Calculated properties

Crystal & Symmetry & Case & Theory & Remark & Result & measured \\
\hline
CsNiO2 & C2/c & - & r2SCAN+U & - & crystallographic density Dx 4.21 g/cm³; formation energy with respect to competing phases 10 meV/atom & - \\
K2CaMgF6 & Fm-3m & - & PET-MAD-S 1.6 (machine-learned potential) & - & average volume per atom 15 Å³ per atom & - \\
tetragonal YTiGe & P4/nmm, #129 & - & PBE & - & formation energy -0.7 eV per atom & - \\
Ge2SnN4 & Pm & - & vdW-DF-cx & - & effective mass of electrons 0.19 mₑ & - \\
trigonal Pd2IrTe6 & P-31m, #162 & - & r2SCAN+rVV10 & - & crystallographic density Dx 8.84 g/cm³; formation energy with respect to competing phases -4 meV/atom; cohesion energy 3.85 eV per atom; DOS(EF) 0.31 per eV per atom & - \\
trigonal BaNiTeO6 & P312, #149 & spin-restricted & r2SCAN+rVV10 & - & crystallographic density Dx 5.47 g/cm³; cohesion energy 4.66 eV per atom & - \\
orthorhombic Rb2YbBeI6 & Cmc2_1, #36 & temperature: 300 & r2SCAN & - & r2SCAN Boltzmann-transport lattice thermal conductivity κl along the best-conducting direction at 300 K 0.25 W/(m·K); κL (avg., isotopically pure, 300 K, r2SCAN-BTE) 0.22 W/(m·K); proportion of heat-carrying phonon scattering due to four-phonon interactions in an r2SCAN BTE calculation at 300 K 18 %; cutoff MFP giving half of the total lattice thermal conductivity at 300 K by the BTE with the r2SCAN meta-GGA 10.7 nm; a-axis lattice thermal conductivity at 300 K (r2SCAN, phonon BTE) 0.22 W/(m·K); κ_lat,b (300 K, BTE, r2SCAN) 0.20 W/(m·K) & - \\
NaCl-type HgSe & - & - & PBE & - & average volume per atom 24 Å³ per atom & HgSe (F-43m): volume = 27.98 Å³/atom (diffraction) \\
BaPd5Pb3 & Cmcm & no spin & r2SCAN & - & average volume per atom 23 Å³ per atom & - \\
trigonal KCu3S2 & P-3m1, #164 & - & PBE & - & crystallographic density Dx 3.30 g/cm³; formation energy with respect to competing phases -49 meV/atom; cohesion energy 3.45 eV per atom & KCu3S2 (CsAg3S2 type, C2/m): density = 4.46 g/cm³ (X-ray density, X-ray diffraction) \\
tetragonal Cs2AgCuCl6 & I4/mmm, #139 & - & HSEsol & - & calculated direct band gap 0.68 eV; crystallographic density Dx 4.03 g/cm³ & - \\
tetragonal LiN3 & I-4m2, #119 & - & r2SCAN & - & crystallographic density Dx 1.53 g/cm³; formation energy with respect to competing phases 74 meV/atom; cohesion energy 4.13 eV per atom & LiN3 (C2/m): density = 1.83 g/cm³ (298 K) \\
matlockite-type BaFBr & P4/nmm, #129 & - & PET-OMAD-S (machine-learned potential) & without LO-TO splitting & highest optical phonon frequency at Γ 255 1/cm & - \\
tetragonal YbMnB4 & P4/mmm, #123 & - & r2SCAN & - & average volume per atom 10 Å³ per atom & - \\
triclinic NbMoSeS2 & P-1, #2 & - & r2SCAN, for the best-conducting or the mean polarisation & above a zero of ε1 at 0.74 eV that is too damped to count & energy of the first plasmon for the polarisation of highest conductivity or averaged over polarisations 22.92 eV & - \\
monoclinic Ba8(BrO3)(O2)2Br11 & Cm, #8 & - & r2SCAN+rVV10 & - & formation energy -2.2 eV per atom & - \\